First-principles data

Compound & Space group & Case & Method & Remark & Result & expt. \\
\hline
TiLaN₂ & No. 59 & - & r2SCAN & - & Bader volume averaged over La sites 19.7 Å3; Bader volume averaged over Ti sites 8.2 Å3; Bader volume averaged over N sites 14.0 Å3 & - \\
CmAsO4 & I41/a & - & r2SCAN & - & EFG V_zz (As) 3.70 ×10²¹ V/m²; η_Q(As) 0.00; modulus of the arsenic nuclear quadrupole coupling e²Qq/h 27.8 MHz; highest ν_NQR(As) 13.9 MHz; EFG V_zz (O) 13.5 ×10²¹ V/m²; η_Q(O) 0.25 & - \\
Mn₃Mg₂O₈ & No. 186 & - & Boltzmann equation in r²SCAN+U & without scattering by spins & ratio of κ_ph along the most conductive direction to that along the least conductive (300 K, Boltzmann equation, r²SCAN+U) 2.27; minimum over directions of the lattice thermal conductivity κ_l at room temperature from Boltzmann transport using r2SCAN with a Hubbard U correction 10.44 W m⁻¹ K⁻¹; average lattice thermal conductivity at room temperature (r2SCAN+U) 19.3 W m⁻¹ K⁻¹ & - \\
KSc₃Cr₂O₁₄H₆ & No. 166 & - & r2SCAN & - & energy offset between the first and second valence bands 0.09 eV & - \\
MnCs₂I₂Cl₂ & No. 12 & - & HSE06 & - & computed smallest direct gap 4.75 eV; computed band gap including spin-orbit coupling 4.42 eV & - \\
Ag₂KRbPo₂ & No. 164 & - & HSE06 & - & computed E_gap 0.5 eV & - \\
Pt₂Ru₃W₃ & No. 47 & - & r2SCAN & - & free-carrier plasma frequency 4.81 eV; Fermi-surface rms average of v_F 4.59 ×10⁵ m/s; λ × ρ_0 11.0 ×10⁻¹⁶ Ω m²; lowest Drude plasma frequency 4.18 eV; maximum Drude plasma frequency 5.19 eV; ρλ along the most favorable axis 9.11 ×10⁻¹⁶ Ω m² & - \\
Pt₂Mo₂Ti₃Hf & No. 107 & -1.2% biaxial strain parallel to (110) & r2SCAN & - & computed E_gap 0.0 eV & - \\
AgAlS₂ (silver aluminum sulfide) & No. 194 & - & r²SCAN+D4 & - & atomic volume 19 Å^3/atom & AgAlS2 (P3m1): volume = 18.14 Å³/atom (diffraction) \\
Cr₂Fe₆CuTe₆ & No. 2 & - & r2SCAN & - & B_0 55 GPa & - \\
InNiLa & No. 189 & - & r2SCAN & - & electronic density of states at the Fermi level N(E_F) 0.94 per eV per atom & - \\
Cs₅Br₄Cl & No. 71 & - & r²SCAN+rVV10 & - & energy above the ground-state hull 44 meV atom⁻¹; cohesive energy 3.19 eV/atom; ρ_calc 3.69 g/cm^3 & - \\